First-principles data

SCAN+rVV10 predicts that Sr2SnPbSi (Pm) (-1.2% biaxial strain in the (010) plane) has a density of states within about 0.2 eV of the Fermi level of 0.344 states/eV per atom. r²SCAN+rVV10 with HSE06 band edges gives MoC (10-10) on top of tetragonal BaTiO3 (100) (remark: this method failed a lab check: a barrier's change between two metals on one substrate) an electron barrier of 1.28 eV and a hole barrier of 2.01 eV. PET-OMat-S (machine-learned potential) predicts that Au3CuEu2Si4 (C222) has a bulk modulus of 96 GPa. r2SCAN gives L12 TiCo3 (Pm-3m) (remark: doubtful) a volume of 11.5 Å³ per atom. When it is measured, the volume is 11.80 Å³/atom (diffraction). r2SCAN predicts that Cs2Au3SnBi (R3m) has a volume of 38.5 Å³ per atom. r2SCAN predicts that Bi2CmO4Br (P4/mmm) has a field gradient Vzz (Bi) of -19.7 ×10²¹ V/m², a field gradient's asymmetry (Bi) of 0.00, a quadrupole coupling size (Bi) of 201 MHz, a highest NQR line (Bi) of 33.5 MHz, a field gradient Vzz (O) of 6.95 ×10²¹ V/m² and a field gradient's asymmetry (O) of 0.90. r2SCAN gives In2PdMg2 (I4_1/amd) an electrons per atom (filled shells, Pd 4d) of 9.5, a band centre from the Fermi level (filled shells, Pd 4d) of -3.46 eV, an electrons per atom (filled shells, In 5s) of 1.4, a band centre from the Fermi level (filled shells, In 5s) of -5.53 eV, an electrons per atom (filled shells, In 5p) of 2.6 and a band centre from the Fermi level (filled shells, In 5p) of -2.80 eV. r2SCAN predicts that a W17O47(10-2) slab (P2/m) (O-terminated, with O beneath) has an outer atoms move out from slab middle (O) of 0.18 Å. r²SCAN+U shifted to the HSE06 gap predicts that TiCrMnO6 (P4_2nm) has a refractive index at 589 nm (across c) of 3.01 and a refractive index at 589 nm (along c) of 3.71. r2SCAN predicts that HfO(SO4) (hafnium oxysulfate) (Pnma) has an energy above hull of 8 meV/atom, a cohesive energy of 5.78 eV/atom, a density of 4.35 g/cm³ and a formation energy with spin-orbit coupling of -2.420 eV/atom. r2SCAN gives alpha-aluminum arsenate a formation energy of -2.17 eV per atom. In the lab, it shows a formation enthalpy of -2.4721 eV/atom (298.15 K). r²SCAN+U shifted to the HSE06 gap predicts that ordered Ba0.25Sr0.75MoO3 (P4/nmm) has a theoretical onset above band gap of 0.37 eV, an onset of direct absorption at 10 per μm of 1.22 eV, a direct absorption at 589 nm of 15 per μm and an efficiency of an ideal solar cell 0.5 μm thick by direct absorption of 19.4 %. r2SCAN gives Cs4CaMg3F12 (R-3m) (at 600 K) a frequency below which heat is carried in 100 nm grains (50%) of 41 cm-1 and a frequency below which heat is carried in 100 nm grains (90%) of 241 cm-1. PBEsol predicts that Cu4NaP3 (R-3m) has an elastic constant C33 of 98.71 GPa, an elastic constant C44 of 26.27 GPa, a Poisson's ratio (Hill average) of 0.323, a longitudinal speed of sound in a polycrystal of 4.734 km/s, a transverse speed of sound in a polycrystal of 2.421 km/s and an elastic Debye temperature of 322.9 K. r2SCAN predicts that EuK3F7 (Cm) has an electron density of states mass of 11 m_e, an effective density of conduction states at 300 K of 8.8e+20 per cm³, a distance to the next conduction band of its spin of 0.24 eV, a distance to the conduction bottom of the other spin of 3.79 eV, a hole mass of 19 m_e and a hole density of states mass of 13 m_e. r2SCAN predicts that the (101) surface of MgBeSe2 (I-42d) (ending in half a plane of Se over Mg, from the bulk band edges) has a surface electron affinity of 2.99 eV. r²SCAN+rVV10 gives LaKGeSe4 (P2_1) a shear modulus of 13.5 GPa, a Young's modulus of 33.9 GPa, a Poisson ratio of 0.26, a density of 4.56 g/cm³, a hydrostatic bulk modulus of 22.7 GPa and a universal anisotropy index of 0.63. LDA+U predicts that a ZnCdMgS3(100) slab (Imm2) (film thickness 7.9 Å) (remark: doubtful: it includes the strain energy of another functional's geometry) has a surface energy of 0.60 J/m². r2SCAN gives PtNi2Y6 (Immm) a colour CIELAB (L*) of 80, a colour CIELAB (a*) of -1, a colour CIELAB (b*) of 4 and a colour CIELAB (C*) of 4. r2SCAN predicts that Hg3Tl (Pm-3m) has a mean Bader charge (Hg) of -0.11 e and a mean Bader charge (Tl) of 0.34 e. r²SCAN+rVV10 with HSE06 band edges predicts that As_Ag in AgRb2As3Se6 (P2_1/c) (in the growth limit that most favours this defect) (remark: further charges may be stable) has a formation energy with Fermi level at valence band top (charge +2) of -0.05 eV, a formation energy with Fermi level at valence band top (charge +1) of 0.59 eV and a formation energy with Fermi level at valence band top (charge 0) of 1.12 eV. r²SCAN+U predicts that CoPtIrO6 (P-31c) (at 600 K) has a lattice thermal conductivity of 4.9 W/(m K), an isotopically pure lattice thermal conductivity of 4.9 W/(m K), a lattice thermal conductivity in 100 nm grains of 4.0 W/(m K), a lattice thermal diffusivity of 1.4 mm²/s, an isochoric heat capacity of 3.50 MJ/(m³ K) and a heat capacity weighted anharmonic linewidth percent of frequency of 2.1. r2SCAN predicts that VRh2Ir (Cmcm) has a mean interband ε2 from 800 to 2500 nm of 47. r²SCAN+rVV10 gives vacancy-ordered double perovskite rubidium hexachlorotellurate a vibrational free energy (50 K) of 21 meV/atom, a vibrational free energy (100 K) of 13 meV/atom, a vibrational free energy (200 K) of -17 meV/atom, a vibrational free energy (298 K) of -58 meV/atom, a vibrational free energy (600 K) of -228 meV/atom and a vibrational free energy (1000 K) of -512 meV/atom.